formula, space group, case, observed, functional, result
NbCu, P63/mmc, -, -, MACE-MPA-0 (machine-learned potential), lowest optical-branch frequency at the BZ center (negative for an imaginary mode) 96.99 cm⁻¹
monoclinic SiCl3, "C2/m, No. 12", -, -, HSE, calculated minimum direct band gap 6.23 eV
monoclinic NbP2, "C2/m, No. 12", -, -, rev-vdW-DF2, calculated electronic band gap 0.0 eV
Ag, Fm-3m, +4.5% shear strain between [110] and [001], "unstrained Ag (Fm-3m): band gap = 0 eV (a metal, no gap)", SCC-DFTB (tight binding), calculated electronic band gap 0.0 eV
monoclinic LiBaInSb2, "P2/m, No. 10", -, -, GGA-PBE, E_form -0.7 eV atom⁻¹
VNbC, I-4m2, -, -, PET-MAD-S 1.6 (machine-learned potential), stiffness matrix element C44 83.24 GPa; Poisson's ratio from the Hill-averaged bulk and shear moduli 0.305; polycrystalline longitudinal elastic wave velocity v_l 6.636 km/s; transverse elastic wave velocity in the polycrystal 3.516 km/s; Θ_D (elastic) 500.0 K
GaAlAsSb, R3m, +3% biaxial strain in the (0001) plane, -, HSE06@PBE, calculated electronic band gap 0.8 eV
hexagonal RbAs4O6Br, "P6/mmm, No. 191", -, -, r²SCAN+rVV10, E_form -1.5 eV atom⁻¹
BaAl2, P4/nmm, (001) surface, -, r²SCAN, vacuum work function 2.1 eV
Pt5SnSi, P4/mmm, -, -, r²SCAN, ρ 16.72 g cm⁻³; formation energy with respect to competing phases -13 meV atom⁻¹; cohesive energy (E_coh) 5.76 eV atom⁻¹; D(E_F) 0.14 per eV per atom
(110) cubic Na3Bi surface, -, film thickness 16.1 Å, -, r²SCAN, conduction band minimum below the vacuum level 3.2 eV
NaCl-type CaS, -, -1.6% (111) biaxial strain, -, GGA-PBEsol, elastic strain energy 4.354 meV atom⁻¹; mean in-plane stress σ_∥ (positive = tensile) -1.977 GPa
TaO(AsO4), P212121, -, -, r²SCAN, electronic part of the relative permittivity (ε_el) 3.60; frequency of the lowest Γ-point optical mode 42 cm⁻¹; wavenumber of the highest vibrational mode at the Brillouin zone center with TO–LO splitting 1066 cm⁻¹; mean wavenumber of the polar vibrational modes 205 cm⁻¹
zinc-blende BeSe, F-43m, at 3 GPa, "BeSe (adamantine, F-43m) at ambient pressure: band gap = 4.3 eV (300 K)", PW91, calculated electronic band gap 2.6 eV
rhombohedral Ba2PI, "R-3m, No. 166", -, -, HSE06@PBE, calculated lowest direct bandgap 1.893 eV
cristobalite-type BPO4, "I-4, No. 82", -, "bulk modulus = 56 GPa (powder, high-pressure X-ray diffraction)", GGA-PBEsol, bulk modulus B_0 57 GPa
monoclinic ScAl3O6, "Cm, No. 8", -, -, r²SCAN, electronic part of the relative permittivity (ε_el) 3.28; frequency of the lowest Γ-point optical mode 149 cm⁻¹; wavenumber of the highest vibrational mode at the Brillouin zone center with TO–LO splitting 929 cm⁻¹
rhombohedral K2AgCuF6, "R3, No. 146", -, -, HSE, calculated electronic band gap 2.7 eV
trigonal CdZnSSe, "P3m1, No. 156", -, "Cd0.5Zn0.5S0.5Se0.5 (wurtzite, P63mc): band gap = 2.43 eV (film, 300 K, optical transmission)", GGA-PBE, calculated electronic band gap 1.1 eV
TiFe5Al2, I41/amd, -, -, r²SCAN, maximum local moment m_max 2.61 μ_B; μ_0M_s 1.22 T; abs(P(E_F)) 37 %
rhombohedral HfVN2, "R3m, No. 160", -, -, PET-OMat-S (machine-learned potential), lowest optical-branch frequency at the BZ center (negative for an imaginary mode) 121.0 cm⁻¹
LuNi2 Laves phase, Fd-3m, -, volume = 14.69 Å³/atom (diffraction), revPBE, V/N 15 Å³ per atom
trigonal MnCoSb2, "P-3m1, No. 164", -, -, r²SCAN, ρ 7.81 g cm⁻³; formation energy with respect to competing phases 8 meV atom⁻¹; cohesive energy (E_coh) 3.44 eV atom⁻¹; D(E_F) 0.32 per eV per atom
cubic LiBaBi, "P2_13, No. 198", -, -, r²SCAN, net magnetization 0.0 μB per atom
MgF2, P63/mmc, -, "MgF2 (P42/mnm): formation enthalpy = -1124 kJ/mol (298 K, fluorine bomb calorimetry)", GGA-PBE, E_form -3.4 eV atom⁻¹
tetragonal TaTiC2, "P4/mmm, No. 123", "neutral vacancy on the C sublattice (next to 4 Ta and 2 Ti), 32 atoms per supercell", -, GGA-PBE, average outward relaxation of the first-neighbor shell around the defect 0.092 Å; maximum host-atom displacement Δr_max 0.094 Å
cubic Cs2NiVF6, "Fm-3m, No. 225", -, -, r²SCAN, V/N 15 Å³ per atom
tetragonal ScGaAl2N4, "P-42m, No. 111", -, -, GGA-PBEsol, stiffness matrix element C13 151.6 GPa; stiffness matrix element C33 244.2 GPa; stiffness matrix element C44 109.2 GPa; Poisson's ratio from the Hill-averaged bulk and shear moduli 0.314; polycrystalline longitudinal elastic wave velocity v_l 8.387 km/s; transverse elastic wave velocity in the polycrystal 4.371 km/s
monoclinic AlTaO4, "C2/m, No. 12", -, -, r²SCAN, "directionally averaged lattice thermal conductivity κ_l at 300 K for a monoisotopic composition (Peierls–Boltzmann equation, r2SCAN) 17.84 W/(m K); 4ph scattering rate Γ_4ph normalised by the total rate for heat-carrying modes at 300 K (BTE with r2SCAN force constants) 3 %"
cubic BaSrHfSnO6, "F-43m, No. 216", -, -, HSE, net magnetization 0.0 μB per atom
Li2BeH4, Pc, no spin, "Li2BeH4 (P21/c): volume = 8.76 Å³/atom (293 K, diffraction)", r²SCAN, V/N 9 Å³ per atom
tetragonal ZnSb2O6, "P4_2/mnm, No. 136", -, volume = 11.19 Å³/atom (diffraction), r²SCAN+rVV10, V/N 11 Å³ per atom